Simulation summary

When EuCuSi (Pnma) is calculated with r2SCAN, the atomic volume is 19.1 Å^3/atom.
We ran HSE06 on Ba2PbO3 (P-1) and found that its calculated direct gap E<sub>g</sub>^dir is 2.99 eV.
When Ca<sub>2</sub>F<sub>2</sub>MnSb<sub>2</sub>Zn (P-4m2) is calculated with r2SCAN, the net magnetization is 0.00 μ_B/atom.
We ran r2SCAN on CdGaY (P6<sub>3</sub>mc) and found that its atomic volume is 22.4 Å^3/atom.
We ran r2SCAN on Pb<sub>2</sub>NiWO<sub>6</sub> (lead nickel tungstate) (Fm-3m) and found that its atomic volume is 12.5 Å^3/atom.
When LaZn (Pm-3m) (-0.5% biaxial strain in the (110) plane) is calculated with PET-OMat-S (machine-learned potential) (remark: without LO-TO splitting), the maximum zone-center phonon frequency (no LO-TO splitting) is 116 cm-1.
We ran r2SCAN on AuNiSr<sub>4</sub> (P2<sub>1</sub>/m) and found that its largest site-resolved magnetic moment is 0.39 μ_B, its saturation magnetization is 0.00 T, its magnitude of the spin polarization at the Fermi level is 0.0 % and its energy of the lowest non-ferromagnetic order relative to the ferromagnetic state is -11 meV per magnetic atom.
When epsilon-ferric oxide is calculated with r2SCAN+U, the calculated direct gap E<sub>g</sub>^dir is 2.26 eV. Measurements on Fe2O3 (Pna21) find a band gap of 2.1 eV (film, Tauc plot).
We ran revPBE on wurtzite cadmium selenide (P6<sub>3</sub>mc) and found that its CBM effective mass is 0.07 m₀. Experimentally, it has an electron mass of 0.13 m_e (at Γ).
We ran a calculation of the electrons' pair interaction (RPA screening on LDA's bands) on Tc<sub>2</sub>Zr (Fd-3m) and found that its Coulomb parameter μ is 0.36.
When calcite (calcium carbonate) (+3% uniaxial strain along [0001], other dimensions held) is calculated with r2SCAN, the calculated E<sub>g</sub> (direct) is 5.761 eV.
When LiP<sub>2</sub>Sn<sub>2</sub> (R-3m) is calculated with r2SCAN, the formation energy from the elements is -0.27 eV/atom.